Calculated properties

triclinic O4RuZr (No. 2) was studied in r²SCAN, where its net moment equals 0.0 μB/atom.

orthorhombic CuKS4Y2 (No. 63) was studied in r²SCAN, where its electron Frohlich coupling equals 1.86, its electron polaron binding equals 65 meV, its electron polaron mass equals 1.1 m_e, its hole Frohlich coupling equals 2.05, its hole polaron binding equals 73 meV and its hole polaron mass equals 1.4 m_e.

rhombohedral InTe (indium monotelluride) (No. 166) was studied in PET-OMat-S+D3(BJ) (machine-learned potential) (remark: doubtful), where its mean lattice thermal conductivity at 300 K equals 3.964 W/(m K), its lattice thermal conductivity across the c axis at 300 K equals 5.190 W/(m K), its lattice thermal conductivity along the c axis at 300 K equals 1.512 W/(m K) and its mean lattice thermal conductivity at 300 K with a single isotope of each element equals 4.013 W/(m K). Experiment gives InTe (I4/mcm) a thermal conductivity of 0.5 W/(m K) (300 K, lattice part, approximate), a thermal conductivity of 1 W/(m K) (300 K) and a thermal conductivity of 1.2 W/(m K) (single crystal, along c, 300 K, less the electrons' part, PPMS thermal transport option).

Within r²SCAN, SmCuIn (P-62m) is found to have a resistivity times mean free path along worst axis of 35.2 ×10⁻¹⁶ Ω m².

Within r²SCAN, scheelite-type dysprosium vanadate (600 K) is found to have a lattice thermal conductivity (a) of 3.7 W/(m K), a lattice thermal conductivity (b) of 3.7 W/(m K) and a lattice thermal conductivity (c) of 3.2 W/(m K).

monoclinic LuO16Sc2Ta4Y (No. 5) was studied in MACE-MPA-0 (machine-learned potential), where its bulk modulus equals 159 GPa.

The V_Sn defect in tetragonal Ag2ZnSnS4 (silver zinc tin sulfide) (No. 82) was studied in r2SCAN with HSE06 band edges, where its unpaired electrons (charge +2) equals 0.00, its unpaired electrons (charge -1) equals 1 and its unpaired electrons (charge -2) equals 0.00.

Within GGA-PBEsol, orthorhombic CdGaNi (No. 38) is found to have an energy of formation of -0.1 eV/atom.

Within r²SCAN, SrZn2F6 (P-31m) is found to have a rms displacement along one axis at 298 K (Sr) of 0.103 Å, a rms displacement along one axis at 298 K (Zn) of 0.101 Å and a rms displacement along one axis at 298 K (F) of 0.131 Å.

Within GGA-PBEsol, monoclinic GaIn2N4Sc (No. 8) (+2% biaxial (100) strain at constant perpendicular cell length) is found to have an energy relative to the unstrained cell of 12.77 meV/atom and a mean in-plane stress, positive in tension of 8.470 GPa.

Y2W3Si4 (P21/c) was studied in r²SCAN, where its interband ε2 (3 eV) equals 15 and its interband ε2 (5 eV) equals 11.

Within GGA-PBEsol, trigonal Co2Ni3Pt (No. 156) (-1.2% (0001) biaxial strain) is found to have a strain normal to the (0001) plane of 0.772 %.

trigonal AcNb2O8Rb3 (No. 164) was studied in HSE06, where its calculated least direct gap equals 5.79 eV, its calculated band gap with spin-orbit coupling equals 5.74 eV and its calculated least direct gap with spin-orbit coupling equals 5.78 eV.

tetragonal KMnP (No. 129) (600 K) was studied in r²SCAN, where its frequency below which heat is carried in 100 nm grains (50%) equals 71 cm-1 and its frequency below which heat is carried in 100 nm grains (90%) equals 134 cm-1.

tetragonal AuNiPd2 (No. 123) was studied in r²SCAN, where its sizes of spin moments (with spin-orbit coupling, Ni) equals 1.00 μB.

Within HSE06, the Al_i defect in glassy Sc–O (40 at.% Sc and 60 at.% O) (mean value for the sites sampled) (remark: this method failed its lab check; a learned potential made the glass) is found to have a transition level above valence band (+3/+2) of 4.60 eV, a transition level below conduction band (+3/+2) of 0.85 eV, a transition level above valence band (+2/+1) of 3.96 eV, a transition level below conduction band (+2/+1) of 1.49 eV, a transition level above valence band (+3/+1) of 4.28 eV and a transition level below conduction band (+3/+1) of 1.17 eV.